formula & space group & functional & result & experiment \\
\hline
orthorhombic TaNb$_4$C$_5$ & Immm & r2SCAN meta-GGA & shear modulus 217 GPa; Young modulus 530 GPa & - \\
BaZnBiSb & I4/mmm & r2SCAN+rVV10 & shear modulus 25.2 GPa; Young modulus 62.8 GPa; Poisson's ratio 0.25; volumetric mass density 7.20 g cm⁻³; inverse volume compressibility 39.9 GPa; universal anisotropy factor A$_U$ 0.38 & - \\
Na4GeO4 & P-1 & r2SCAN meta-GGA & shear modulus 31.8 GPa; Young modulus 81.1 GPa; Poisson's ratio 0.28; volumetric mass density 3.14 g cm⁻³; inverse volume compressibility 59.9 GPa; universal anisotropy factor A$_U$ 0.29 & - \\
orthorhombic CaLaGe$_3$ & Fddd & r2SCAN meta-GGA & shear modulus 30 GPa; Young modulus 75 GPa & - \\
ThCr2Si2-type SrCo2P2 & I4/mmm & r2SCAN meta-GGA & shear modulus 52.2 GPa; Young modulus 131 GPa; Poisson's ratio 0.26; volumetric mass density 5.39 g cm⁻³; inverse volume compressibility 89.4 GPa; universal anisotropy factor A$_U$ 0.86 & - \\
hexagonal MoRu$_7$ & P$\bar{6}$m2 & r2SCAN meta-GGA & shear modulus 196 GPa; Young modulus 490 GPa & - \\
rhombohedral Bi$_2$CoTiO$_6$ & R3 & r2SCAN+U & shear modulus 36.0 GPa; Young modulus 96.9 GPa; Poisson's ratio 0.34; volumetric mass density 8.11 g cm⁻³; inverse volume compressibility 96.6 GPa; universal anisotropy factor A$_U$ 3.1 & - \\
tetragonal C$_{16}$H$_{40}$Br$_6$Mg$_4$O$_5$ & I$\bar{4}$ & r2SCAN+rVV10 & shear modulus 5.4 GPa; Young modulus 13.7 GPa; Poisson's ratio 0.27; volumetric mass density 1.89 g cm⁻³; inverse volume compressibility 10.0 GPa; universal anisotropy factor A$_U$ 0.21 & - \\
rhombohedral Ga$_2$(TeO$_3$)$_3$·3H$_2$O & R3c & r2SCAN meta-GGA & shear modulus 27.9 GPa; Young modulus 70.5 GPa; Poisson's ratio 0.26; volumetric mass density 4.67 g cm⁻³; inverse volume compressibility 49.8 GPa; universal anisotropy factor A$_U$ 0.33 & - \\
Föppl-structure Li$_2$O$_2$ & - & r2SCAN meta-GGA & shear modulus 57.3 GPa; Young modulus 139 GPa; Poisson's ratio 0.21; volumetric mass density 2.39 g cm⁻³; inverse volume compressibility 81.0 GPa; universal anisotropy factor A$_U$ 0.51 & density = 2.31 g/cm³, bulk modulus = 94.77 GPa (powder, synchrotron XRD in a diamond anvil cell to 57 GPa) \\
orthorhombic Li$_2$SiAs$_2$ & Fdd2 & r2SCAN meta-GGA & shear modulus 27 GPa; Young modulus 67 GPa & - \\
tetragonal Sc$_2$MnInC & P4/mmm & r2SCAN meta-GGA & shear modulus 80.3 GPa; Young modulus 191 GPa; Poisson's ratio 0.19; volumetric mass density 5.34 g cm⁻³; inverse volume compressibility 104 GPa; universal anisotropy factor A$_U$ 0.20 & - \\
Ba4AgBi3O12 & Im-3m & r2SCAN meta-GGA & shear modulus 57.3 GPa; Young modulus 148 GPa; Poisson's ratio 0.29; volumetric mass density 7.74 g cm⁻³; inverse volume compressibility 116 GPa; universal anisotropy factor A$_U$ 0.08 & - \\
KTlZnB2O5 & P-1 & r2SCAN meta-GGA & shear modulus 8 GPa; Young modulus 21 GPa & - \\
erbium nickel silicide (ErNi₂Si₂) & I4/mmm & r2SCAN meta-GGA & shear modulus 77.3 GPa; Young modulus 198 GPa; Poisson's ratio 0.28; volumetric mass density 7.80 g cm⁻³; inverse volume compressibility 151 GPa; universal anisotropy factor A$_U$ 0.18 & - \\
rhombohedral Mg$_4$PdCu$_2$ & R$\bar{3}$m & r2SCAN meta-GGA & shear modulus 30.9 GPa; Young modulus 80.3 GPa; Poisson's ratio 0.30; volumetric mass density 4.56 g cm⁻³; inverse volume compressibility 65.8 GPa; universal anisotropy factor A$_U$ 0.09 & - \\
triclinic Hf$_7$ZrO$_{16}$ & P1 & r2SCAN meta-GGA & shear modulus 117 GPa; Young modulus 298 GPa & - \\
triclinic V$_{11}$Se$_{16}$ & P$\bar{1}$ & DFT (PBEsol) & shear modulus 56 GPa; Young modulus 136 GPa & - \\
rhombohedral Y$_2$Ni$_3$Rh & R$\bar{3}$m & r2SCAN meta-GGA & shear modulus 46.5 GPa; Young modulus 125 GPa; Poisson's ratio 0.35; volumetric mass density 8.05 g cm⁻³; inverse volume compressibility 138 GPa; universal anisotropy factor A$_U$ 0.31 & - \\
alpha′H-Ca2SiO4 & Pnma & r2SCAN meta-GGA & shear modulus 47.0 GPa; Young modulus 123 GPa; Poisson's ratio 0.31; volumetric mass density 3.15 g cm⁻³; inverse volume compressibility 109 GPa; universal anisotropy factor A$_U$ 0.20 & density = 3.127 g/cm³ (α'H, high-temperature polymorph); Ca2SiO4 (P21/c): bulk modulus = 103 GPa (powder); Ca2SiO4 (phase not stated): Young's modulus = 140 GPa \\
tetragonal NpOSe & P4/nmm & r2SCAN meta-GGA & shear modulus 66.0 GPa; Young modulus 166 GPa; Poisson's ratio 0.26; volumetric mass density 10.4 g cm⁻³; inverse volume compressibility 113 GPa; universal anisotropy factor A$_U$ 0.35 & - \\
triclinic Al$_{19}$CrO$_{30}$ & P1 & r2SCAN+U & shear modulus 162 GPa; Young modulus 401 GPa; Poisson's ratio 0.24; volumetric mass density 4.05 g cm⁻³; inverse volume compressibility 255 GPa; universal anisotropy factor A$_U$ 0.12 & - \\
monoclinic La$_2$MoMnSi$_2$C & Cm & r2SCAN meta-GGA & shear modulus 44.5 GPa; Young modulus 111 GPa; Poisson's ratio 0.24; volumetric mass density 5.97 g cm⁻³; inverse volume compressibility 64.8 GPa; universal anisotropy factor A$_U$ 2.4 & - \\
CuIn3P2Te2 & P-4m2 & r2SCAN+rVV10 & shear modulus 26.9 GPa; Young modulus 70.2 GPa; Poisson's ratio 0.31; volumetric mass density 5.46 g cm⁻³; inverse volume compressibility 60.8 GPa; universal anisotropy factor A$_U$ 0.69 & - \\
tetragonal SrIrSi$_3$ & I4mm & r2SCAN meta-GGA & shear modulus 57.1 GPa; Young modulus 147 GPa; Poisson's ratio 0.28; volumetric mass density 6.63 g cm⁻³; inverse volume compressibility 112 GPa; universal anisotropy factor A$_U$ 0.08 & - \\
orthorhombic MnAs$_2$ & Pnnm & r2SCAN meta-GGA & shear modulus 48.3 GPa; Young modulus 118 GPa; Poisson's ratio 0.22; volumetric mass density 6.13 g cm⁻³; inverse volume compressibility 66.6 GPa; universal anisotropy factor A$_U$ 1.3 & - \\
triclinic KAlAs$_2$O$_7$ & P$\bar{1}$ & r2SCAN meta-GGA & shear modulus 44.0 GPa; Young modulus 105 GPa; Poisson's ratio 0.20; volumetric mass density 3.69 g cm⁻³; inverse volume compressibility 53.7 GPa; universal anisotropy factor A$_U$ 0.75 & density = 3.712 g/cm³ (triclinic, calculated from lattice parameters, X-ray diffraction) \\
monoclinic Hf$_2$ZrTiN$_4$ & P2/m & r2SCAN meta-GGA & shear modulus 169 GPa; Young modulus 418 GPa; Poisson's ratio 0.24; volumetric mass density 10.2 g cm⁻³; inverse volume compressibility 269 GPa; universal anisotropy factor A$_U$ 0.30 & - \\
Ba6IrO2 & C2/c & r2SCAN+rVV10 & shear modulus 6.0 GPa; Young modulus 15.1 GPa; Poisson's ratio 0.26; volumetric mass density 4.54 g cm⁻³; inverse volume compressibility 9.6 GPa; universal anisotropy factor A$_U$ 0.86 & - \\
cubic Ba$_6$Ge$_2$ON & Fm$\bar{3}$m & r2SCAN+rVV10 & shear modulus 24.3 GPa; Young modulus 61.2 GPa; Poisson's ratio 0.26; volumetric mass density 5.32 g cm⁻³; inverse volume compressibility 42.1 GPa; universal anisotropy factor A$_U$ 0.13 & - \\
hexagonal La$_4$TeS$_3$ & P6$_3$/mmc & r2SCAN+rVV10 & shear modulus 40 GPa; Young modulus 102 GPa & - \\
tetragonal V$_5$Ge & P4$_2$/mmc & r2SCAN meta-GGA & shear modulus 89 GPa; Young modulus 230 GPa & - \\